DFT results

According to MACE-MPA-0+D3(BJ) (machine-learned potential), Sb_{Se} (site 1 of 4) in Mo1 S2 Se2 W1 (Pm) (1 in 8) has a ΔE_sub of 1.50 eV. At the GGA-PBE level, Pt1 Si1 U1 (Pnma) shows a mass per unit volume of 13.68 g/cm³, a ΔE vs. competing phases of 16 meV per atom, an energy of cohesion of 6.17 eV atom⁻¹ and a density of states at the Fermi level of 1.45 per eV per atom. According to r²SCAN, La1 Mn3 N1 (Pm-3m) has a maximum local magnetic moment of 3.18 Bohr magnetons, a volume magnetization μ0M of 1.40 T, an abs((N_↑ − N_↓)/(N_↑ + N_↓)) at EF of 64 % and a min(E_non-FM) − EFM of 46 meV per magnetic atom. At the r²SCAN+rVV10 level, RbAlSe2 (I-4m2) shows a net magnetic moment μ of 0.00 μB/atom. According to r²SCAN, Cs2PbGeCl6 (R3) has a net magnetic moment μ of 0.00 μB/atom. According to r²SCAN, orthorhombic La2TiO5 has an average volume per atom of 15.5 Å3/atom. In experiments on it, the volume is 15.47 Å³/atom (diffraction). At the r²SCAN level, Li2 O4 Pb1 Si1 (Pmn21) shows a piezoelectric d coefficient for hydrostatic loading of 8.0 pC/N, a lowest eigenvalue of the piezoelectric strain tensor d_3jk (field along polar axis 3) of 1.4 pC/N, a highest piezoelectric charge constant in shear of 4.5 pC/N and a maximum thickness-shear electromechanical coupling coefficient k² of 0.5 %. According to r²SCAN, Co2 Rh1 Ta1 (P4/mmm) has a formation energy of -0.24 eV atom⁻¹. According to r²SCAN, NbAsSeS (R-3m) has a formation energy of -0.82 eV atom⁻¹. At the GGA-PBEsol level, As3 Ga1 In5 P3 (Cm) shows a formation energy of -0.20 eV atom⁻¹. According to r²SCAN+rVV10, Cs1 Mg1 Se1 Te2 Y1 (Cmcm) has a mass per unit volume of 4.67 g/cm³, a ΔE vs. competing phases of 2 meV per atom and an energy of cohesion of 4.05 eV atom⁻¹. At the r²SCAN level, B2 ScCu (Pm-3m) shows a theoretical band-gap energy of 0.00 eV. In the lab, it shows a band gap of 0 eV (CsCl type, a metal, no gap). According to GGA-PBEsol, Al1 Cu1 Rh1 (F-43m) has a theoretical band-gap energy of 0.00 eV. At the r²SCAN+rVV10 level, Cu1 P1 S4 (C2/c) shows a mass per unit volume of 2.56 g/cm³, a ΔE vs. competing phases of 51 meV per atom and an energy of cohesion of 3.53 eV atom⁻¹. At the DFT-LDA level, C2 Cr1 (P6222) shows an electronic density of states near the Fermi level (within about 0.2 eV) of 0.499 states/eV per atom. According to GGA-PBE, ordered Hf0.25Zr0.75O2 (C222) (+1.5% biaxial strain in the (100) plane) has an E(ε) − E(0) of 3.355 meV per atom and a mean in-plane stress (negative in compression) of 2.463 GPa. At the GGA-PBE level, the (101) surface of VPt (P4/mmm) shows a γ_surf of 2.18 J/m². At the HSE level, Cd1 Cu2 Sn1 Te4 (I-4) shows a theoretical band-gap energy of 0.52 eV. According to GGA-PBE, Bi1 Pd1 (Cmcm) has a formation energy of -0.29 eV atom⁻¹. At the MACE-MPA-0 (machine-learned potential) level, B32 LiGa (-3% biaxial strain in the (001) plane) shows a lowest optical-branch frequency at the BZ center (negative for an imaginary mode) of 147.7 1/cm. According to r²SCAN+rVV10, Ba3 K2 P3 Rb1 (Amm2) has a minimum optical phonon frequency at q = 0 of 45 1/cm, a max. Gamma-point phonon frequency (incl. LO/TO splitting) of 255 1/cm and a mean wavenumber of the polar vibrational modes of 64 1/cm. At the r²SCAN level, ordered TaAs0.5P0.5 (P-6m2) shows a resistivity–mean free path product in the basal plane of 73.97 10⁻¹⁶ Ω m², an out-of-plane (c-axis) ρλ product of 38.17 10⁻¹⁶ Ω m², a ν (Hill average) of 0.239, a polycrystalline longitudinal elastic wave velocity vl of 5.562 km/s, a transverse elastic wave velocity in the polycrystal of 3.255 km/s and a ΘD (elastic) of 421.7 K. At the r²SCAN level, Al2 O5 Si1 (C2/c) shows a shear modulus of 156 GPa and a modulus of elasticity in tension of 390 GPa. In the lab, Al2 O5 Si1 (sillimanite, Pnma) shows a shear modulus of 91.5 GPa (single crystal, 298 K, isotropic average) and a Young's modulus of 236 GPa (single crystal, isotropic average). According to HSE, As1 Li1 Rb2 S4 (I-42m) has a theoretical band-gap energy of 3.37 eV.